C12H15N7O2 [No. 11]; r²SCAN+rVV10; electrons per atom (filled shells, N 2p): 3.4; band centre from the valence band top (filled shells, N 2p): -4.88 eV
BaPd4Ag2 [No. 139]; r2SCAN; field gradient Vzz (Ba): -3.81 ×10²¹ V/m²; field gradient's asymmetry (Ba): 0.00; quadrupole coupling size (Ba): 21.7 MHz; highest NQR line (Ba): 10.9 MHz; field gradient Vzz (Pd): -5.63 ×10²¹ V/m²; field gradient's asymmetry (Pd): 0.88
MgBi2 [No. 12], neutral bismuth-on-magnesium antisite (BiMg), supercell of 36 atoms; rev-vdW-DF2 (remark: doubtful: the cells may differ in a second way, such as a distortion that only some of them made, so their differences needn't come from the stated change); density of states within about 0.4 eV of the Fermi level: 0.453 states/eV per atom
KF·2H2O [No. 26], fluorine-on-oxygen antisite (FO), Wyckoff position 2b at (0.5, 0.21, 0.6), most favourable chemical potential limit for the defect; r²SCAN+rVV10 with HSE06 band edges; formation energy with Fermi level in mid gap: 1.49 eV
La2AgInTe5 [No. 36]; r²SCAN+rVV10; energy above hull: 49 meV/atom; cohesive energy: 4.12 eV/atom; density: 6.76 g/cm³; formation energy with spin-orbit coupling: -1.139 eV/atom
Pd6CuAl2 [Fmmm]; r2SCAN (remark: metallic, and in good metals electrons carry most of the heat); bulk over shear modulus: 2.88; longitudinal sound speed: 5.05 km/s; transverse sound speed: 2.46 km/s; mean sound speed: 2.76 km/s; Debye temperature: 341 K; minimum lattice thermal conductivity: 0.95 W/(m K)
La2TaPt3Si4 [No. 115]; r2SCAN; elastic constant (C11): 244 GPa; elastic constant (C12): 93.9 GPa; elastic constant (C13): 108 GPa; elastic constant (C33): 224 GPa; elastic constant (C44): 66.7 GPa; elastic constant (C66): 45.5 GPa
La5IrSe4 [No. 139]; r²SCAN+rVV10; mean Bader charge (La): 1.54 e; mean Bader charge (Ir): -1.88 e; mean Bader charge (Se): -1.46 e
NaInO2 [No. 122]; LDA; calculated smallest direct gap: 1.379 eV; vs observed: NaInO2 (R-3m): band gap 3.9 eV (powder)
MgIr2B2 [Fddd]; r2SCAN; colour CIELAB (L*): 72; colour CIELAB (a*): 0.00; colour CIELAB (b*): 13; colour CIELAB (C*): 13
Sr3Ca3GeO8 [No. 12], +3% biaxial strain parallel to (001); PBEsol; energy relative to the unstrained cell: 17.46 meV/atom; mean in-plane stress, positive in tension: 5.733 GPa
Nb2Fe3Al [No. 194]; r2SCAN; shear modulus: 89.9 GPa; Young's modulus: 228 GPa; Poisson ratio: 0.27; density: 7.58 g/cm³; hydrostatic bulk modulus: 164 GPa; universal anisotropy index: 0.62
La2AsTe [No. 123]; MS1; density of states within about 0.2 eV of the Fermi level: 0.390 states/eV per atom; mean Fermi velocity: 6.878 10⁵ m/s
Hg2HfCl5 [P-1]; r²SCAN+rVV10; interband ε2 (0.5 eV): 0.00; interband ε2 (0.75 eV): 0.00; interband ε2 (1 eV): 0.00; interband ε2 (1.25 eV): 0.00; interband ε2 (1.5 eV): 0.00; interband ε2 (2 eV): 0.34
cubic CsCl (100)/tetragonal CuInS2 (110) junction; r²SCAN+rVV10 with HSE06 band edges; valence offset (film less substrate): -2.60 eV; conduction offset (film less substrate): 2.80 eV
KNaS3 [No. 36]; r²SCAN+rVV10; mean electron effective mass: 0.58 m_e
CoNiPt2 [No. 123]; r2SCAN; volume: 13 Å³/atom
La2Co3RuAs4 [No. 115]; r2SCAN (remark: metallic, and in good metals electrons carry most of the heat); bulk over shear modulus: 1.82; longitudinal sound speed: 5.25 km/s; transverse sound speed: 2.95 km/s; mean sound speed: 3.29 km/s; Debye temperature: 380 K; minimum lattice thermal conductivity: 0.94 W/(m K)
euclase (BeAlSiO4(OH)); r2SCAN; mean on site force constant (Be): 267 N/m; mean on site force constant (Al): 335 N/m; mean on site force constant (H): 286 N/m; mean on site force constant (Si): 748 N/m; mean on site force constant (O): 379 N/m
BaLa2S4 [No. 62]; r²SCAN and r²SCAN+rVV10; static dielectric constant: 16
PtGaTaO6 [P42nm]; r2SCAN; largest shear thickness coupling k2: 0.1 %; largest clamped film e31f: 0.18 C/m²; largest harvesting figure: 0.22 GPa
La12MgGe5 [No. 71]; r2SCAN; mean Bader charge (La): 0.79 e; mean Bader charge (Mg): -1.26 e; mean Bader charge (Ge): -1.65 e
CsCrP2Se4S3 [C2]; r²SCAN+rVV10; energy above hull: 0.0 meV/atom; cohesive energy: 3.51 eV/atom; density: 3.74 g/cm³
Sr2Au2MgO2Se2 [No. 139]; HSE06; calculated band gap: 1.0 eV
Mg4Au2Ga3 [No. 2]; r2SCAN; width of hyperbolic range: 0.00 eV; mean interband ε2 from 800 to 2500 nm: 59
Ag2FeScO4 [No. 164]; HSE06; sizes of the largest moments within atomic spheres (Fe): 4.07 μB
4H-SiC [No. 186], defect pair of sulfur at the carbon position and nitrogen in an interstitial position (S_C–N_i); HSE06 (remark: N_i can rearrange into a lower defect); binding energy (positive if they attract) (Fermi level at the valence band's top): -1.97 eV; binding energy (positive if they attract) (Fermi level at mid-gap): 0.68 eV; binding energy (positive if they attract) (Fermi level at the conduction band's bottom): 0.80 eV; binding energy (positive if they attract) (between neutral defects): 1.56 eV
Cs2Ce2NpS6 [C2/m]; r²SCAN+rVV10; electrons per atom (filled shells, Np 5f): 3.9; band centre from the valence band top (filled shells, Np 5f): -1.82 eV; electrons per atom (filled shells, S 3p): 4.7; band centre from the valence band top (filled shells, S 3p): -3.03 eV
gamma-Cu3Sn [No. 225], under 12 GPa pressure; PBEsol; volume: 13 Å³/atom; vs observed: Cu3Sn (Cmcm) at ambient pressure: volume 14.29 Å³/atom (293 K, diffraction)
Ba3SeS2 [No. 71], T = 600 K; r²SCAN+rVV10; frequency below which heat is carried (50%): 40 cm-1; frequency below which heat is carried (90%): 85 cm-1
half-Heusler ScNiSb [F-43m]; r2SCAN (remark: signs depend on the cell's orientation); piezoelectric stress coefficient (e14): 0.04 C/m²
Pd(SO4)2 [No. 12], (110) face, terminated by O over O and S; r²SCAN+rVV10; outer atoms move out from slab middle (O): 0.04 Å